Simulation summary

## NaAlSi (P4/nmm, no. 129), at 4 GPa
PET-OMAD-S (machine-learned potential) results
lowest optical phonon at the zone centre (negative if imaginary): 138.1 cm⁻¹
mean linear thermal expansion coefficient at 300 K: 16.13 10⁻⁶/K
thermal expansion coefficient across the c axis at 300 K: 14.49 10⁻⁶/K
thermal expansion coefficient along the c axis at 300 K: 19.42 10⁻⁶/K
mean Grüneisen parameter at 300 K: 1.389
heat capacity at constant pressure at 300 K: 68.07 J/(mol K)

## Pt2CuAl (P4/mmm, no. 123)
PBEsol results
lowest optical phonon at the zone centre (negative if imaginary): 99.33 cm⁻¹
mean linear thermal expansion coefficient at 300 K: 9.700 10⁻⁶/K
mean Grüneisen parameter at 300 K: 2.273
heat capacity at constant pressure at 300 K: 95.84 J/(mol K)
entropy at 298.15 K: 134.80 J/(mol K)

## HfIr3 (Pm-3m)
LDA results
lowest optical phonon at the zone centre (negative if imaginary): 138.1 cm⁻¹
mean linear thermal expansion coefficient at 300 K: 6.229 10⁻⁶/K
mean Grüneisen parameter at 300 K: 2.239
heat capacity at constant pressure at 300 K: 98.88 J/(mol K)
entropy at 298.15 K: 142.36 J/(mol K)

## ε-titanium hydride (TiH2) (I4/mmm, no. 139), at 9 GPa
PET-OMAD-S (machine-learned potential) results
lowest optical phonon at the zone centre (negative if imaginary): 1221 cm⁻¹
mean linear thermal expansion coefficient at 300 K: 5.777 10⁻⁶/K
mean Grüneisen parameter at 300 K: 1.346
heat capacity at constant pressure at 300 K: 26.184 J/(mol K)
entropy at 298.15 K: 25.806 J/(mol K)
measured: TiH2 (Fm-3m) at ambient pressure: linear thermal expansion coefficient 12.53 10⁻⁶/K (powder, 303 to 673 K, in-situ EXAFS); TiH2 (I4/mmm) at ambient pressure: heat capacity 30.3 J/(mol K) (298.15 K), standard entropy 29.7 J/(mol K) (298.15 K)

## ordered Cd0.5Zn0.5Te (P3m1, no. 156)
PET-OMAD-S (machine-learned potential) results
lowest optical phonon at the zone centre (negative if imaginary): 33.34 cm⁻¹
mean linear thermal expansion coefficient at 300 K: 6.268 10⁻⁶/K
thermal expansion coefficient across the c axis at 300 K: 16.91 10⁻⁶/K
thermal expansion coefficient along the c axis at 300 K: -15.02 10⁻⁶/K
mean Grüneisen parameter at 300 K: 0.623
heat capacity at constant pressure at 300 K: 48.60 J/(mol K)

## B32 LiCd
PBEsol results
lowest optical phonon at the zone centre (negative if imaginary): 119.6 cm⁻¹
mean linear thermal expansion coefficient at 300 K: 25.91 10⁻⁶/K
mean Grüneisen parameter at 300 K: 1.504
heat capacity at constant pressure at 300 K: 48.14 J/(mol K)
entropy at 298.15 K: 70.24 J/(mol K)
measured: linear thermal expansion coefficient 38 10⁻⁶/K (293 K)

## Co4GeSi3 (R3)
PET-OMAD-S (machine-learned potential) results
lowest optical phonon at the zone centre (negative if imaginary): 172.3 cm⁻¹
mean linear thermal expansion coefficient at 300 K: 9.634 10⁻⁶/K
mean Grüneisen parameter at 300 K: 1.864
heat capacity at constant pressure at 300 K: 176.64 J/(mol K)
entropy at 298.15 K: 179.60 J/(mol K)

## ordered Cd0.5Zn0.5Se (R3m, no. 160)
PET-OMAD-S (machine-learned potential) results
lowest optical phonon at the zone centre (negative if imaginary): 42.45 cm⁻¹
mean linear thermal expansion coefficient at 300 K: 6.153 10⁻⁶/K
mean Grüneisen parameter at 300 K: 0.645
heat capacity at constant pressure at 300 K: 47.98 J/(mol K)
entropy at 298.15 K: 79.18 J/(mol K)

## Cu3Sn (Pm-3m)
PBEsol results
lowest optical phonon at the zone centre (negative if imaginary): 107.8 cm⁻¹
mean linear thermal expansion coefficient at 300 K: 19.31 10⁻⁶/K
mean Grüneisen parameter at 300 K: 2.595
heat capacity at constant pressure at 300 K: 101.36 J/(mol K)
entropy at 298.15 K: 153.80 J/(mol K)
measured: Cu3Sn (orthorhombic, Cmcm): linear thermal expansion coefficient 19 10⁻⁶/K (298 to 333 K); Cu3Sn (phase not stated): heat capacity 101 J/(mol K) (298 K)

## ordered Zr0.5Hf0.5C (P4/mmm, no. 123)
PBEsol results
lowest optical phonon at the zone centre (negative if imaginary): 185.5 cm⁻¹
mean linear thermal expansion coefficient at 300 K: 5.419 10⁻⁶/K
thermal expansion coefficient across the c axis at 300 K: 5.410 10⁻⁶/K
thermal expansion coefficient along the c axis at 300 K: 5.435 10⁻⁶/K
mean Grüneisen parameter at 300 K: 1.595
heat capacity at constant pressure at 300 K: 37.88 J/(mol K)

## RuIr (P4/mmm)
PBEsol results
lowest optical phonon at the zone centre (negative if imaginary): 158.1 cm⁻¹
mean linear thermal expansion coefficient at 300 K: 6.439 10⁻⁶/K
thermal expansion coefficient across the c axis at 300 K: 6.201 10⁻⁶/K
thermal expansion coefficient along the c axis at 300 K: 6.915 10⁻⁶/K
mean Grüneisen parameter at 300 K: 2.445
heat capacity at constant pressure at 300 K: 49.14 J/(mol K)

## Heusler TaNi2Ga
PBEsol results
lowest optical phonon at the zone centre (negative if imaginary): 139.9 cm⁻¹
mean linear thermal expansion coefficient at 300 K: 11.14 10⁻⁶/K
mean Grüneisen parameter at 300 K: 2.303
heat capacity at constant pressure at 300 K: 98.96 J/(mol K)
entropy at 298.15 K: 147.84 J/(mol K)

## antifluorite lithium sulfide (Li2S), at 10 GPa
PBEsol results
lowest optical phonon at the zone centre (negative if imaginary): 443.5 cm⁻¹
mean linear thermal expansion coefficient at 300 K: 10.58 10⁻⁶/K
mean Grüneisen parameter at 300 K: 0.998
heat capacity at constant pressure at 300 K: 57.48 J/(mol K)
entropy at 298.15 K: 48.00 J/(mol K)
measured: Li2S (Fm-3m) at ambient pressure: standard entropy 61 J/(mol K) (298 K)

## scheelite-type strontium molybdate (SrMoO4) (I41/a, no. 88)
PET-OMAD-S (machine-learned potential) results
lowest optical phonon at the zone centre (negative if imaginary): 90.12 cm⁻¹
mean linear thermal expansion coefficient at 300 K: 12.60 10⁻⁶/K
mean Grüneisen parameter at 300 K: 1.165
heat capacity at constant pressure at 300 K: 117.24 J/(mol K)
entropy at 298.15 K: 138.06 J/(mol K)
measured: linear thermal expansion coefficient 11.5 10⁻⁶/K (powder, 298 to 1273 K, high-temperature X-ray diffraction), Grüneisen parameter 0.995 (298 K, Hill average from single-crystal elastic constants, ultrasonic pulse), heat capacity 117.1 J/(mol K) (298 K), standard entropy 128.9 J/(mol K) (tetragonal, 298 K)

## AlB2-type ScB2 (P6/mmm)
PBEsol results
lowest optical phonon at the zone centre (negative if imaginary): 427.5 cm⁻¹
mean linear thermal expansion coefficient at 300 K: 5.653 10⁻⁶/K
thermal expansion coefficient across the c axis at 300 K: 4.312 10⁻⁶/K
thermal expansion coefficient along the c axis at 300 K: 8.336 10⁻⁶/K
mean Grüneisen parameter at 300 K: 1.240
heat capacity at constant pressure at 300 K: 48.87 J/(mol K)
measured: linear thermal expansion coefficient 7.1 10⁻⁶/K (293 to 873 K, average over directions), linear thermal expansion coefficient 7.6 10⁻⁶/K (AlB2 type, along c, 293 to 873 K, X-ray diffraction)

## L12 Pt3Sn (Pm-3m, no. 221), at 12 GPa
PET-OMAD-S (machine-learned potential) results
lowest optical phonon at the zone centre (negative if imaginary): 111.0 cm⁻¹
mean linear thermal expansion coefficient at 300 K: 10.15 10⁻⁶/K
mean Grüneisen parameter at 300 K: 3.208
heat capacity at constant pressure at 300 K: 99.20 J/(mol K)
entropy at 298.15 K: 157.92 J/(mol K)

## antifluorite Rb2S (Fm-3m)
PBEsol results
lowest optical phonon at the zone centre (negative if imaginary): 82.23 cm⁻¹
mean linear thermal expansion coefficient at 300 K: 28.16 10⁻⁶/K
mean Grüneisen parameter at 300 K: 1.391
heat capacity at constant pressure at 300 K: 75.81 J/(mol K)
entropy at 298.15 K: 141.51 J/(mol K)
measured: standard entropy 134 J/(mol K)

## RhGa (P213)
PET-OMAD-S (machine-learned potential) results
lowest optical phonon at the zone centre (negative if imaginary): 94.05 cm⁻¹
mean linear thermal expansion coefficient at 300 K: 11.82 10⁻⁶/K
mean Grüneisen parameter at 300 K: 2.203
heat capacity at constant pressure at 300 K: 48.46 J/(mol K)
entropy at 298.15 K: 68.52 J/(mol K)

## nickel diselenide (NiSe2) (Pa-3, no. 205)
PET-OMAD-S (machine-learned potential) results
lowest optical phonon at the zone centre (negative if imaginary): 96.04 cm⁻¹
mean linear thermal expansion coefficient at 300 K: 14.91 10⁻⁶/K
mean Grüneisen parameter at 300 K: 1.950
heat capacity at constant pressure at 300 K: 72.96 J/(mol K)
entropy at 298.15 K: 100.68 J/(mol K)
measured: heat capacity 18.04 cal/(mol K) (298 K), standard entropy 24.74 cal/(mol K) (pyrite, powder, 298.15 K, calorimetry)

## half-Heusler ScAuSn (F-43m)
PBEsol results
lowest optical phonon at the zone centre (negative if imaginary): 153.1 cm⁻¹
mean linear thermal expansion coefficient at 300 K: 9.857 10⁻⁶/K
mean Grüneisen parameter at 300 K: 1.685
heat capacity at constant pressure at 300 K: 72.39 J/(mol K)
entropy at 298.15 K: 109.56 J/(mol K)

## YAlGe (I41md)
PBEsol results
lowest optical phonon at the zone centre (negative if imaginary): 55.22 cm⁻¹
mean linear thermal expansion coefficient at 300 K: 12.35 10⁻⁶/K
mean Grüneisen parameter at 300 K: 1.693
heat capacity at constant pressure at 300 K: 70.20 J/(mol K)
entropy at 298.15 K: 96.51 J/(mol K)

## gamma''-NbNi3
PBEsol results
lowest optical phonon at the zone centre (negative if imaginary): 181.8 cm⁻¹
mean linear thermal expansion coefficient at 300 K: 8.953 10⁻⁶/K
thermal expansion coefficient across the c axis at 300 K: 7.786 10⁻⁶/K
thermal expansion coefficient along the c axis at 300 K: 11.29 10⁻⁶/K
mean Grüneisen parameter at 300 K: 1.914
heat capacity at constant pressure at 300 K: 95.24 J/(mol K)

## MgZn2Te3 (P3m1)
PET-OMAD-S (machine-learned potential) results
lowest optical phonon at the zone centre (negative if imaginary): 35.24 cm⁻¹
mean linear thermal expansion coefficient at 300 K: 7.546 10⁻⁶/K
thermal expansion coefficient across the c axis at 300 K: 10.84 10⁻⁶/K
thermal expansion coefficient along the c axis at 300 K: 0.952 10⁻⁶/K
mean Grüneisen parameter at 300 K: 0.731
heat capacity at constant pressure at 300 K: 143.70 J/(mol K)

## rorisite (CaFCl) (P4/nmm)
PET-OMAD-S (machine-learned potential) results
lowest optical phonon at the zone centre (negative if imaginary): 140.8 cm⁻¹
mean linear thermal expansion coefficient at 300 K: 22.46 10⁻⁶/K
mean Grüneisen parameter at 300 K: 1.696
heat capacity at constant pressure at 300 K: 70.68 J/(mol K)
entropy at 298.15 K: 84.09 J/(mol K)

## KZnSb (P63/mmc, no. 194)
PBEsol results
lowest optical phonon at the zone centre (negative if imaginary): 35.13 cm⁻¹
mean linear thermal expansion coefficient at 300 K: 22.61 10⁻⁶/K
thermal expansion coefficient across the c axis at 300 K: 8.644 10⁻⁶/K
thermal expansion coefficient along the c axis at 300 K: 50.53 10⁻⁶/K
mean Grüneisen parameter at 300 K: 1.198
heat capacity at constant pressure at 300 K: 74.43 J/(mol K)

## PtCu2 (Immm, no. 71)
PBEsol results
lowest optical phonon at the zone centre (negative if imaginary): 131.0 cm⁻¹
mean linear thermal expansion coefficient at 300 K: 11.29 10⁻⁶/K
mean Grüneisen parameter at 300 K: 2.182
heat capacity at constant pressure at 300 K: 73.65 J/(mol K)
entropy at 298.15 K: 104.97 J/(mol K)

## rutile osmium dioxide (OsO2), at 7.5 GPa
PBEsol results
lowest optical phonon at the zone centre (negative if imaginary): 153.8 cm⁻¹
mean Grüneisen parameter at 300 K: 0.430
heat capacity at constant pressure at 300 K: 53.43 J/(mol K)
entropy at 298.15 K: 51.39 J/(mol K)
measured: OsO2 (P42/mnm) at ambient pressure: standard entropy 49.8 J/(mol K) (298.15 K); OsO2 (tetragonal, P42/mnm) at ambient pressure: heat capacity 57.09 J/(mol K) (298 K)

## defect chalcopyrite CdGa2S4 (I-4), at 6 GPa
PBEsol results
lowest optical phonon at the zone centre (negative if imaginary): 82.43 cm⁻¹
mean linear thermal expansion coefficient at 300 K: 5.330 10⁻⁶/K
mean Grüneisen parameter at 300 K: 0.585
heat capacity at constant pressure at 300 K: 154.84 J/(mol K)
entropy at 298.15 K: 203.35 J/(mol K)
measured: CdGa2S4 (I-4) at ambient pressure: heat capacity 162 J/(mol K) (300 K), standard entropy 226.1 J/(mol K) (298 K, heat capacity integration)

## Ga2AlP3 (P3m1, no. 156)
PBEsol results
lowest optical phonon at the zone centre (negative if imaginary): 70.51 cm⁻¹
mean linear thermal expansion coefficient at 300 K: 4.042 10⁻⁶/K
thermal expansion coefficient across the c axis at 300 K: 4.008 10⁻⁶/K
thermal expansion coefficient along the c axis at 300 K: 4.109 10⁻⁶/K
mean Grüneisen parameter at 300 K: 0.589
heat capacity at constant pressure at 300 K: 128.82 J/(mol K)

## ordered Ga0.25Al0.75As (P-4m2, no. 115)
PET-OMAD-S (machine-learned potential) results
lowest optical phonon at the zone centre (negative if imaginary): 69.03 cm⁻¹
mean linear thermal expansion coefficient at 300 K: 4.504 10⁻⁶/K
mean Grüneisen parameter at 300 K: 0.550
heat capacity at constant pressure at 300 K: 45.02 J/(mol K)
entropy at 298.15 K: 59.16 J/(mol K)

## wolframite indium tantalate (InTaO4)
PBEsol results
lowest optical phonon at the zone centre (negative if imaginary): 106.2 cm⁻¹
mean linear thermal expansion coefficient at 300 K: 3.899 10⁻⁶/K
mean Grüneisen parameter at 300 K: 0.809
heat capacity at constant pressure at 300 K: 114.66 J/(mol K)
entropy at 298.15 K: 117.84 J/(mol K)

## wurtzite boron nitride (BN)
PBE results
lowest optical phonon at the zone centre (negative if imaginary): 472.2 cm⁻¹
mean linear thermal expansion coefficient at 300 K: 1.823 10⁻⁶/K
thermal expansion coefficient across the c axis at 300 K: 1.799 10⁻⁶/K
thermal expansion coefficient along the c axis at 300 K: 1.871 10⁻⁶/K
mean Grüneisen parameter at 300 K: 0.875
heat capacity at constant pressure at 300 K: 16.704 J/(mol K)
measured: linear thermal expansion coefficient 2.7 10⁻⁶/K (wurtzite, 296 K), linear thermal expansion coefficient 2.3 10⁻⁶/K (wurtzite, in the basal plane, 300 K), linear thermal expansion coefficient 2.7 10⁻⁶/K (wurtzite, along c, 300 K), heat capacity 16.51 J/(mol K) (w-BN (wurtzite), 300 K)